r2SCANh run on ZnBe2N2 (C2/m) finished: average volume per atom = 8.2 Å³ per atom
PET-OMAD-S (machine-learned potential) run on akimotoite (MgSiO3), at p = 3 GPa finished: average volume per atom = 8.7 Å³ per atom; vs experiment: MgSiO3 (R-3) at ambient pressure: volume = 8.75 Å³/atom (diffraction)
r2SCAN+rVV10 run on Zr3N2Se2I2 (P-3m1) finished: average volume per atom = 22.7 Å³ per atom
r²SCAN run on Hf3SnC2 MAX phase finished: average volume per atom = 15.7 Å³ per atom
PET-OMat-S (machine-learned potential) run on Sc2TaNbN4 (P-6m2) finished: average volume per atom = 10.9 Å³ per atom
r²SCAN run on C1 Os5 Re2 (P-6m2, No. 187) finished: average volume per atom = 13.1 Å³ per atom
r2SCAN+U run on Cr1 O3 Ti1 (Pna2_1, No. 33) finished: average volume per atom = 9.9 Å³ per atom
r2SCAN+rVV10 run on Cu1 Sb2 Te4 Tl1 (Cmc2_1, No. 36) finished: average volume per atom = 31.2 Å³ per atom
r²SCAN run on Ir2 Mg1 Sb2 Zr1 (P-4m2, No. 115) finished: average volume per atom = 20.7 Å³ per atom
r²SCAN run on Ga1 In1 Li2 Sn2 (P-4m2, No. 115) finished: average volume per atom = 23.5 Å³ per atom
r²SCAN run on As3 Fe3 Ge4 (R-3m, No. 166) finished: average volume per atom = 14.5 Å³ per atom
r2SCAN+rVV10 run on In2 Ni1 S4 (P-3m1, No. 164) finished: average volume per atom = 22.3 Å³ per atom
SCAN run on C6 Y1 (Pm-3m, No. 221) finished: average volume per atom = 9.6 Å³ per atom
PBEsol run on α-quartz SiO2 (P3121), -1.2% biaxial strain in the (0001) plane finished: average volume per atom = 12.6 Å³ per atom; vs experiment: unstrained SiO2 (P3221): volume = 12.56 Å³/atom (298 K, diffraction)
SevenNet-0 (machine-learned potential) run on β-HgS (F-43m), at 1 GPa finished: average volume per atom = 26.6 Å³ per atom; vs experiment: HgS (F-43m) at ambient pressure: volume = 25.05 Å³/atom (diffraction)
r²SCAN run on W3SiP2 (P-62m) finished: average volume per atom = 14.6 Å³ per atom
r²SCAN run on Ba1 Ni1 Si3 (I4mm, No. 107) finished: average volume per atom = 18.5 Å³ per atom
r²SCAN run on Au3 V1 (Pm-3m, No. 221) finished: average volume per atom = 17.1 Å³ per atom
r2SCAN+U run on Cr1 Cs1 I6 Mn1 (C2, No. 5) finished: average volume per atom = 41.3 Å³ per atom
r²SCAN run on Ruddlesden–Popper Sr3Ti2O7 (I4/mmm, No. 139) finished: average volume per atom = 12.9 Å³ per atom; vs experiment: volume = 12.92 Å³/atom (diffraction)
r2SCAN+D4 run on O4 Te1 Th1 (P2_1/c, No. 14) finished: average volume per atom = 15.3 Å³ per atom
r²SCAN run on F6 Ge1 Hg2 Sr1 (Fm-3m, No. 225) finished: average volume per atom = 16.9 Å³ per atom
LDA run on Ag2 Ge1 Li1 (Fm-3m, No. 225) finished: average volume per atom = 15.1 Å³ per atom; vs experiment: volume = 15.82 Å³/atom (diffraction)
rigid-ion Morse (force field) run on 3R-CuAlO2, at p = 6 GPa finished: average volume per atom = 9.5 Å³ per atom; vs experiment: CuAlO2 (R-3m) at ambient pressure: volume = 10.04 Å³/atom (diffraction)
r²SCAN run on F5 Hf1 K1 (P-1, No. 2) finished: average volume per atom = 15.6 Å³ per atom
r2SCAN+rVV10 run on Au2 B4 C4 In1 Li1 (P-3m1, No. 164), superlattice, 1/1 stacking finished: average volume per atom = 11.0 Å³ per atom
r²SCAN run on half-Heusler ScPtBi finished: average volume per atom = 22.8 Å³ per atom
PET-OMAD-S (machine-learned potential) run on NbTiN2 (P-6m2) finished: average volume per atom = 9.9 Å³ per atom
PET-OMat-S (machine-learned potential) run on TiTaCN (P3m1) finished: average volume per atom = 10.5 Å³ per atom
PBE run on Co1 Mn1 P1 (P-62m, No. 189) finished: average volume per atom = 11.3 Å³ per atom; vs experiment: Co1 Mn1 P1 (Pnma): volume = 11.68 Å³/atom (diffraction)
r²SCAN run on B1 Be4 Gd1 (P6/mmm, No. 191) finished: average volume per atom = 11.1 Å³ per atom
r²SCAN run on F1 Na1 O6 W2 (Imma, No. 74) finished: average volume per atom = 13.5 Å³ per atom